Calculated properties

We ran MACE-MPA-0 (machine-learned potential) on wurtzite SiC (+1.6% (11-20) biaxial strain) and found that its volume per atom is 11 Å³ per atom. Experimentally, unstrained SiC (P63mc) has a volume of 10.34 Å³/atom (diffraction).

When PtAg [P63/mmc] is calculated with r2SCAN, the formation energy with respect to competing phases is 6 meV/atom and the density of states at the Fermi energy is 0.38 per eV per atom.

We ran r2SCAN on the Sc-Ni-Ir compound Sc2NiIr [Fm-3m, cubic] and found that its enthalpy of formation is -0.8 eV per atom.

We ran PBE on B2O3 [Pna21] and found that its theoretical band-gap energy is 6.1 eV. Experimentally, B2O3 (amorphous) has an optical gap of 7.2 eV (UV absorption edge).

When Cs2SrPbF6 (cesium strontium lead fluoride) [R-3, rhombohedral] is calculated with r2SCAN, the volume per atom is 22 Å³ per atom.

When CsFe2F7 (cesium iron fluoride) [Pmc2_1, orthorhombic] (transition: Néel) is calculated with r2SCAN+U fit to orders, Monte Carlo, the Néel temperature from energy mapping is 270 K.

When the Ba-Mg compound BaMg4 [I4/mmm, tetragonal] is calculated with RPBE, the minimum optical phonon frequency ω_min at the Γ point (imaginary modes negative) is 78.77 cm^-1.

When spinel Mg2GeO4 (+0.75% (001) biaxial strain) is calculated with AM05 (remark: doubtful), the hole effective mass (harmonic mean over directions) is 0.897 m_0.

When MgGeN2 [R3m, rhombohedral] (-1.5% (0001) biaxial strain) is calculated with r2SCAN+rVV10, the theoretical smallest valence-to-conduction band gap at the same k-point is 0.756 eV. Experiment gives MgGeN2 (Pna21) a band gap of 4.28 eV (film, optical transmittance).

When O3-LiCoO2 (-1.5% (11-20) biaxial strain) is calculated with PBEsol, the volume per atom is 8 Å³ per atom. Measurements on unstrained LiCoO2 (R-3m) find a volume of 8.04 Å³/atom (298 K, diffraction).

When CaMgF4 (calcium magnesium fluoride) [Cmmm, orthorhombic] is calculated with PBEsol, the theoretical band-gap energy is 6.5 eV.

We ran LDA on marcasite-type RuP2 and found that its theoretical band-gap energy is 0.5 eV. Measurements on it find a band gap of 1.0 eV (powder, 300 K, handbook value).

When zinc-blende ZnO is calculated with optB88-vdW, the relative energy vs. the wurtzite polymorph is 11.33 meV/atom.

We ran r2SCAN on Ca3Pd3H2 (calcium palladium hydride) [P4/mmm, tetragonal] and found that its calculated density is 5.46 g cm⁻³, its cohesive energy per atom is 3.54 eV per atom and its density of states at the Fermi energy is 0.278 per eV per atom.

We ran HSE06 on Ce2AsON [P3m1, trigonal] and found that its theoretical band-gap energy is 1.0 eV.

We ran r2SCAN+D4 on BiSbTeS2 [P2_1/c, monoclinic] and found that its enthalpy of formation is -0.3 eV per atom.